DFT results

crystal & space group & case & theory & calculated band gap [eV] & experimental value \\
\hline
YSc$_{2}$InN$_{4}$ & I4/mmm & +2% strain along [110], no Poisson relaxation & TASK & 1.51 & - \\
KInThCl$_{6}$ & P$\bar{6}$2c & - & hybrid DFT (HSE06) & 3.61 & - \\
Mg3ScTe4 & Cmmm & on the lattice of Mg3YTe4 & OFR2 & 0.00 & - \\
ordered GaP$_{0.5}$As$_{0.5}$ & P$\bar{3}$m1 & - & hybrid DFT (HSE06) & 0.00 & GaP0.5As0.5 (alloy, F-43m): band gap 2.0 eV (300 K) \\